{"formula": "Ba3BiI3", "sg": "Pm-3m", "xc": "r2SCAN+rVV10 shifted to the HSE06 gap", "refractive index in the long-wavelength limit": 2.35, "ε_inf": 5.51, "589 nm refractive index": 2.33, "threshold energy for direct absorption of 1 per micrometer [eV]": 1.31, "calculated absorption onset energy minus bandgap [eV]": 0.01, "threshold energy for direct absorption of 10 per micrometer [eV]": 1.84}
{"formula": "orthorhombic TiP2S6(100) grown on orthorhombic Ta3N5(110)", "xc": "r2SCAN+rVV10", "work of separation [J/m^2]": 0.263, "shortest nearest-neighbour distance across the interface [Å]": 2.74, "interfacial dipole shift [eV]": -0.369}
{"formula": "pertechnetyl fluoride (TcO3F)", "sg": "P21/c", "xc": "r2SCAN+rVV10", "Tc-projected mean phonon frequency [cm⁻¹]": 289, "O-projected mean phonon frequency [cm⁻¹]": 465, "F-projected mean phonon frequency [cm⁻¹]": 336}
{"formula": "Mg2Y3Sn", "sg": "P-3m1", "case": "in the unit cell of Mg2Y3Al", "xc": "DFT (r2SCAN)", "average nearest-neighbor distance ⟨dNN⟩ [Å]": 3.155, "average distance from the Sn site to its 8 nearest neighbors [Å]": 3.220}
{"formula": "YTaN2", "sg": "P63/mmc", "xc": "DFT (r2SCAN)", "real part of the dielectric function at 633 nm": 14, "imaginary relative permittivity (2nk) at 633 nm": 19}
{"formula": "PaReAl2", "sg": "P21/m", "xc": "DFT (r2SCAN)", "mean imaginary part of the interband dielectric function from 800 to 2500 nm": 37}
{"formula": "CaMgO2", "sg": "R-3m", "xc": "a hybrid's calculation of manganese's light (HSE06 ΔSCF on r2SCAN+U's structure, scaled to measurement)", "Mn²⁺ photoluminescence (PL) energy [eV]": 1.708}
{"formula": "Rb4TiO4", "sg": "P-1", "xc": "DFT (r2SCAN)", "V/N [A^3/atom]": 21.4}